First-principles data

[r²SCAN] Al3 Au3 Os2 (No. 123): 300 K resistivity of 8-nm-wide square nanowires calculated with the r²SCAN functional = 17.9 uOhm cm
[r²SCAN] B1 K1 O8 S2 (No. 1): volume = 12.7 A^3/atom
[HSEsol] K2CuAuCl6 (C2/m): formation energy per atom = -1.16 eV per atom
[PBEsol] Nb3 Ta2 (No. 166), at the lattice parameters of Ta2Mo3: phonon-limited in-plane resistivity ρab at 300 K = 14.19 uOhm cm, phonon-limited resistivity along the c axis at 300 K = 14.69 uOhm cm, electron-phonon coupling constant λ = 0.857, electronic mean free path at T = 300 K = 3.961 nm
[PBEsol] rock-salt CdTe (No. 225) (remark: without LO-TO splitting): maximum zone-center phonon frequency (no LO-TO splitting) = 85 cm⁻¹; vs lab value: CdTe (F-43m): highest zone-centre phonon 141 cm⁻¹ (Raman scattering)
[r²SCAN] In1 S4 Ta2 (No. 8): mass per unit volume = 6.48 g/cc, energy relative to competing phases = 8 meV atom⁻¹, atomization energy per atom = 5.40 eV per atom, electronic density of states at the Fermi level N(EF) = 0.33 per eV per atom
[SevenNet-l3i5 (machine-learned potential)] c-BN, ε_biax = -2% in the (001) plane: energy relative to the unstrained structure = 11.00 meV atom⁻¹, average in-plane normal stress (+ tensile, − compressive) = -15.22 GPa
[Stillinger-Weber (force field)] S1 Te2 Zn3 (No. 119): modulus of rigidity (Hill average) = 29.18 GPa, Hill Young's modulus EH = 77.66 GPa, C11 = 133.7 GPa, C12 = 51.25 GPa, C13 = 58.42 GPa, C33 = 92.84 GPa